| formula | symmetry | case | method | remark | result | experiment |
|---|---|---|---|---|---|---|
| AcCaKBr6 | P-31c | - | r2SCAN+rVV10 | - | calculated minimum direct band gap 5.20 eV; calculated band gap including spin-orbit coupling 5.12 eV | - |
| SmBS3(0 1 0) | Pna2_1 | S-terminated, with S beneath, from the bulk band edges | r²SCAN | 4f levels left out | surface electron affinity (EA) 3.8 eV | - |
| Ni9Mn2Zr | P4/mmm | - | r²SCAN | - | L* (CIELAB colour) 82; colour parameter a* -1; CIE b* 1; metric chroma C*_ab 2 | - |
| IrCo3Fe4 | P4/mmm | - | r²SCAN | - | bulk elastic modulus 207 GPa | - |
| Bi2Rh2Ba | Fddd | - | r2SCAN+rVV10 | - | Ba 5d partial density of states at the Fermi level per eV per Ba atom 0.42; Rh 4d partial density of states at the Fermi level per eV per Rh atom 0.92; Bi 6s partial density of states at the Fermi level per eV per Bi atom 0.055; Bi 6p partial density of states at the Fermi level per eV per Bi atom 0.44 | - |
| Ba2H3Br | P-3m1 | free holes | HSE06 + SOC | - | thermopower at 300 K for a doping level of 1e+18 cm⁻³ 483 uV/K; thermopower at 300 K for a doping level of 1e+19 cm⁻³ 287 uV/K; thermopower at 300 K for a doping level of 1e+20 cm⁻³ 103 uV/K | - |
| beta-cuprous thiocyanate(10-11) | R3m | - | r²SCAN | may be polar | E_surf 0.3 J m-2 | - |
| RbFeS2O8 | P-3 | neutral S vacancy, 36-atom cell | r2SCAN+rVV10 | not the ground state | cell spin magnetic moment 15 μB; maximum local spin moment 4.090 μB | - |
| antiperovskite InSc3N | Pm-3m | - | AM05 | - | lowest zone-centre optic mode frequency (negative when imaginary) 158.2 cm^-1 | - |
| In8PtCa2 | P4/mmm | - | r²SCAN | - | atomic volume 24 A^3/atom | - |
| NbAu3Se4 | P-43m | - | HSE06 | - | calculated band gap E_g 1.3 eV | - |
| In2Y3Te6 | C2/m | - | r2SCAN+rVV10 | - | (ρλ)_max (worst transport axis) 68.8 ×10⁻¹⁶ Ω m² | - |
| Ba3SnP3 | P21/c | - | r2SCAN+rVV10 | - | avg. on-site spring constant k of Ba 56 N/m; avg. on-site spring constant k of Sn 162 N/m; avg. on-site spring constant k of P 86 N/m | - |
| Ga3In3Sb2As3P | Cm | - | r2SCAN+D3(BJ)-ATM | doubtful: the gap is so narrow that the bands may be crossed or inverted | calculated band gap E_g 0.1 eV | - |
| TiCrCuO4 | P2_1/m | - | r2SCAN+U | - | formation energy from the elements -2.4 eV per atom | - |
| V2CaK2O7 | P-1 | n-type carriers | HSE06 + SOC | The electrons are so heavy that they may hop rather than move in bands, which the calculation assumes | thermopower at 600 K for a doping level of 1e+18 cm⁻³ -800 uV/K; thermopower at 600 K for a doping level of 1e+19 cm⁻³ -601 uV/K; thermopower at 600 K for a doping level of 1e+20 cm⁻³ -403 uV/K; thermopower at 600 K for a doping level of 1e+21 cm⁻³ -203 uV/K | - |
| Ta2Co3Ru | P63/mmc | - | r²SCAN | - | magnitude of e²qQ/h at the Co site 22.8 MHz; position of the highest-frequency peak in the cobalt NQR spectrum 4.89 MHz; zz component of the Ru electric-field-gradient tensor in its principal axis system -0.89 ×10²¹ V/m²; asymmetry parameter η of the Ru EFG tensor 0.75; magnitude of e²qQ/h at the Ru site 9.94 MHz; position of the highest-frequency peak in the ruthenium NQR spectrum 2.74 MHz | - |
| ZrNp2Cs2Se6 | C2/m | - | r2SCAN+rVV10 | - | saturation magnetic polarisation J_s 0.25 T | - |
| K3YV2O8 | P-3m1 | - | r²SCAN | - | atomic volume 16 A^3/atom | volume 16.37 Å³/atom (293 K, diffraction) |
| CsPSSe2 | Immm | - | r2SCAN+SOC | - | calculated band gap E_g 1.6 eV | - |
| Na3B5O8S | P21/c | - | r²SCAN | - | zz component of the S electric-field-gradient tensor in its principal axis system 9.60 ×10²¹ V/m²; asymmetry parameter η of the S EFG tensor 0.76; magnitude of e²qQ/h at the S site 16.1 MHz; position of the highest-frequency peak in the sulfur NQR spectrum 8.79 MHz | - |
| Li2BaS2 | P-3m1 | - | r²SCAN | - | high-frequency dielectric constant ε_∞ (r2SCAN) 4.11 | - |
| CuK2As | Cmcm | - | r2SCAN+rVV10 | - | modulus of rigidity (G) 12.0 GPa; E-modulus 31.1 GPa; lateral contraction ratio ν 0.30; theoretical density 3.32 g/cm^3; K 25.1 GPa; universal elastic anisotropy index 2.5 | - |
| C2/m As2Te3(100) on Cm B4C(010) | - | - | r2SCAN+rVV10 with HSE06 band edges | - | E_v(As2Te3) - E_v(B4C) 1.44 eV; E_c(As2Te3) - E_c(B4C) -1.68 eV | - |
| Pb7S5Se2 | C2/m | - | PET-MAD-S 1.6 (machine-learned potential) | - | G_Hill 25.74 GPa; modulus of elasticity (Hill average) 66.56 GPa; VRH Poisson's ratio 0.293; polycrystalline P-wave velocity 3.397 km/s; speed of sound (shear waves, polycrystal) 1.839 km/s; Debye temperature Θ_D from the average sound velocity 202.2 K | - |
| Au2Se4O11 | C2/c | gold interstitial | r2SCAN with HSE06 band edges | further charges may be stable | E_ZPL (electron capture, initial charge +2) 2.23 eV; reorganization energy for electron capture by the q = +2 defect 0.76 eV; luminescence peak if a centre of charge +2 captures an electron radiatively 1.47 eV; PL FWHM (300 K, electron capture, initial charge +2) 0.50 eV | - |
| V2CrBaO8 | P-3m1 | - | r2SCAN+U | - | atomic volume 15 A^3/atom | - |
| Ti4Al2O11 | P-1 | - | HSE06+D3(BJ) | - | bulk elastic modulus 45 GPa | - |
| YAlGeO5 | Pbam | - | r²SCAN | - | formation energy from the elements -3.0 eV per atom | - |
| TiZrGe2O8 | Immm | at 10 GPa | PET-OMat-S (machine-learned potential) | without LO-TO splitting | top zone-centre optical mode 834 cm^-1 | - |
| Al5IrY | P4/mmm | - | r²SCAN | - | ħΩ_p 4.7 eV; Fermi-surface rms of the electron group velocity 0.81 ×10⁶ m/s; N_↑(E_F) + N_↓(E_F) 0.23 per eV per atom; electron–phonon coupling constant λ 0.25; electron–phonon transport coupling constant λ_tr 0.25; energy below which phonons contribute 50% of the transport coupling constant λ_tr 21 meV | - |
| AlGaInSb3 | Imm2 | gallium antisite on the aluminum site, in the growth that favours it most | r2SCAN+rVV10 with HSE06 band edges | - | ΔE_f(q = 0) with the Fermi energy at the VBM 0.00 eV | - |